{"compound": "rock-salt EuS", "space_group": "Fm-3m, cubic", "measured": "saturation moment per atom 3.45 μB", "method": "r2SCAN+D3", "magnetic moment per atom [μB/atom]": 3.5}
{"compound": "InAlNSb", "space_group": "R3m, rhombohedral", "method": "SevenNet-l3i5 (machine-learned potential)", "B0 [GPa]": 63}
{"compound": "GaRhO3", "space_group": "R-3", "system": "gap: HSE06, wavelength: 589, thickness: 500", "method": "r2SCAN with independent particles and HSE06's gap, at 589 nm", "refractive index n at 589 nm (below the direct band gap)": 2.49, "refractive-index anisotropy Δn at 589 nm (when below the direct energy gap)": 0.079}
{"compound": "Nb3B3C", "space_group": "Cmcm, orthorhombic", "method": "DFT (PBE)", "mass density [g/cm³]": 7.28, "formation energy with respect to competing phases [meV atom⁻¹]": 0, "cohesive energy [eV atom⁻¹]": 7.53, "DOS at the Fermi level [per eV per atom]": 0.23}
{"compound": "CsClO4", "space_group": "P4_2/nmc, tetragonal", "method": "r2SCAN meta-GGA", "magnetic moment per atom [μB/atom]": 0.0}
{"compound": "Rb2PtSi2", "space_group": "P-3m1, trigonal", "method": "HSE06@PBE", "theoretical VBM–CBM gap [eV]": 0.4}
{"compound": "15R-SiC", "space_group": "R3m", "measured": "a = 3.073 Å (15R)", "method": "DFT (PBE)", "lattice parameter a [Å]": 3.094, "lattice constant c [Å]": 37.95}
{"compound": "CdFeF4", "space_group": "C2/c, monoclinic", "system": "double counting: following, kelvin: 600", "method": "PBEsol+DMFT at 600 K, paramagnetic", "DMFT gap in the paramagnetic phase [eV]": 3.4, "maximum persistent local moment μ_loc (one Cartesian component, paramagnetic DMFT) [Bohr magnetons]": 3.9, "largest instantaneous local magnetic moment along one axis from DMFT [Bohr magnetons]": 3.94}
{"compound": "TlPaO4", "space_group": "P4/nbm", "method": "r2SCAN meta-GGA", "mass density [g/cm³]": 10.39, "cohesive energy [eV atom⁻¹]": 5.85}
{"compound": "KNi4Te2Se2", "space_group": "I4/mmm", "system": "double counting: fixed, kelvin: 600", "method": "PBEsol+DMFT at 600 K with a fixed double counting", "magnetic-ion PDOS normalized to the total DOS at the poorer DMFT gap edge (0 when the gap is absent or determined by a wide band) [%]": 0.0}
{"compound": "BaPtTe2", "space_group": "Cmcm", "method": "r2SCAN+rVV10", "mass density [g/cm³]": 7.32, "cohesive energy [eV atom⁻¹]": 4.39, "DOS at the Fermi level [per eV per atom]": 0.135}
{"compound": "MoSeTe", "space_group": "R3m", "system": "sheet, 2 layers", "method": "DFT-LDA", "theoretical VBM–CBM gap [eV]": 0.7}
{"compound": "MnIrGe", "space_group": "P63/mmc", "method": "r2SCAN meta-GGA", "largest atomic magnetic moment [Bohr magnetons]": 3.88, "saturation magnetic polarisation Js [T]": 0.00, "magnitude of the spin polarization at the Fermi level [%]": 0.0, "energetic preference for ferromagnetism over the lowest-lying alternative ordering [meV per magnetic atom]": -13.6}
{"compound": "Li4Ca3Si2N6", "space_group": "P-1, triclinic", "method": "r2SCAN meta-GGA", "formation energy with respect to competing phases [meV atom⁻¹]": 13}
{"compound": "YRu2P2", "space_group": "I4/mmm, tetragonal", "system": "fixed YRu2Ge2 cell", "method": "DFT-LDA", "density of states N(E) averaged over approximately EF ± 0.2 eV [states/eV per atom]": 0.394}
{"compound": "ordered Ba0.25Ca0.75S", "space_group": "P4/mmm, tetragonal", "system": "temperature: 300", "method": "Boltzmann equation in PET-MAD, on a structure that the potential relaxed and DFT didn't", "coherence fraction κC/κL at room temperature (MLIP, BTE) [%]": 5, "four-phonon scattering rate normalized to the total rate for heat-carrying phonons at room temperature (BTE with MLP force constants) [%]": 12, "phonon mean-free-path at a normalised accumulated thermal conductivity of 0.5 at room temperature (Peierls–Boltzmann equation, ML interatomic potential) [nm]": 24.3}
{"compound": "MgIn2", "space_group": "Pnma, orthorhombic", "method": "r2SCAN meta-GGA", "cell volume per atom [Å³ per atom]": 24}
{"compound": "Rb2WO4", "space_group": "C2/m, monoclinic", "method": "r2SCAN meta-GGA", "mass density [g/cm³]": 4.86, "formation energy with respect to competing phases [meV atom⁻¹]": -122, "cohesive energy [eV atom⁻¹]": 5.34}
{"compound": "orthorhombic Ba2In2O5", "measured": "optical gap 2.94 eV (at an unstated temperature, by diffuse reflectance spectroscopy, on a polycrystal)", "method": "r2SCANh", "theoretical VBM–CBM gap [eV]": 2.1}
{"compound": "Mn3CrO6", "space_group": "Ia-3, cubic", "method": "HSE06 hybrid DFT", "largest atomic magnetic moment [Bohr magnetons]": 3.32, "saturation magnetic polarisation Js [T]": 0.00}
{"compound": "SrCa3MnO5", "space_group": "P2_1/m, monoclinic", "system": "double counting: following, kelvin: 600", "method": "PBEsol+DMFT at 600 K", "magnetic-ion PDOS normalized to the total DOS at the poorer DMFT gap edge (0 when the gap is absent or determined by a wide band) [%]": 2}
{"compound": "Cs2LiLuCl6", "space_group": "Fm-3m, cubic", "method": "r2SCAN, of the electrons alone, at long wavelengths", "birefringence magnitude": 0.000, "refractive index (RI)": 1.700}
{"compound": "Ac2Ti3Si2O13", "space_group": "Pm, monoclinic", "method": "r2SCAN meta-GGA", "mass density [g/cm³]": 5.79, "cohesive energy [eV atom⁻¹]": 6.73}
{"compound": "ThCuSn", "space_group": "Imm2", "method": "r2SCAN meta-GGA", "formation energy from the elements [eV atom⁻¹]": -0.5}
{"compound": "BiCuOS", "space_group": "P4/nmm, tetragonal", "method": "r2SCANh", "magnetic moment per atom [μB/atom]": 0.0}
{"compound": "Ca2MgH6", "space_group": "Fm-3m, cubic", "method": "r2SCAN meta-GGA", "mass density [g/cm³]": 1.89, "cohesive energy [eV atom⁻¹]": 2.62}
{"compound": "LaCuC", "space_group": "P4_2/mmc, tetragonal", "method": "r2SCAN meta-GGA", "cell volume per atom [Å³ per atom]": 18}
{"compound": "YCuMgTe3", "space_group": "R3m, rhombohedral", "method": "r2SCAN meta-GGA", "mass density [g/cm³]": 5.15, "formation energy with respect to competing phases [meV atom⁻¹]": 38, "cohesive energy [eV atom⁻¹]": 3.79}
{"compound": "CdI2-type HfS2", "system": "nanosheet, 3-layer-thick film", "method": "PBE+D3(BJ)", "cleaving energy [J/m2]": 0.4}
{"compound": "K2Se2S", "space_group": "Cmc2_1, orthorhombic", "method": "HSE06 hybrid DFT", "theoretical minimum direct band gap [eV]": 2.03}
{"compound": "ordered NbZr0.5Ti0.5N2", "space_group": "P4mm, tetragonal", "method": "r2SCAN meta-GGA", "density of states N(E) averaged over approximately EF ± 0.2 eV [states/eV per atom]": 0.418}
{"compound": "La3CuCl3", "space_group": "Pm-3m, cubic", "method": "DFT (PBEsol)", "ρ(300 K) for 8 nm × 8 nm wire [micro-ohm cm]": 148.1}